r²SCAN+rVV10 run on Mg2NiP2 (space group I-4m2, no. 119) finished: formation energy = -0.3 eV per atom
PET-OMAD-S (machine-learned potential) run on In4N3P (space group P-43m) finished: formation energy = 0.1 eV per atom
DFT-LDA run on MgHfSi2O7 (space group C2) (remark: doubtful: it includes the strain energy of another functional's geometry) finished: formation energy = -3.4 eV per atom
PBEsol+D3(BJ) run on Sr3SSe2 (space group Immm, no. 71) finished: formation energy = -2.3 eV per atom
DFT (r2SCAN) run on Nb2Co3NiSi6 (space group R3m, no. 160) finished: formation energy = -0.3 eV per atom
hybrid DFT (HSE06) run on Au2Pb5 (space group R-3m, no. 166) finished: formation energy = 0.0 eV per atom
RPBE run on D023 HfAl3 (space group I4/mmm) finished: formation energy = -0.4 eV per atom [experiment: formation enthalpy -148 kJ/mol (at 300 K, by direct drop calorimetry)]
DFT (r2SCAN) run on BaSr2Al4O9 (space group R-3m, no. 166) finished: formation energy = -3.1 eV per atom
BLYP run on LaAuCu2 (space group Cmcm) finished: formation energy = -0.4 eV per atom
DFT (r2SCAN) run on Ca2IrPtO6 (space group P-3m1) finished: formation energy = -1.5 eV per atom
BEEF-vdW run on PdNi2 (space group P-3m1, no. 164) finished: formation energy = 0.1 eV per atom
DFT (r2SCAN) run on Mn6FeCo (space group P4/mmm, no. 123) finished: formation energy = 0.0 eV per atom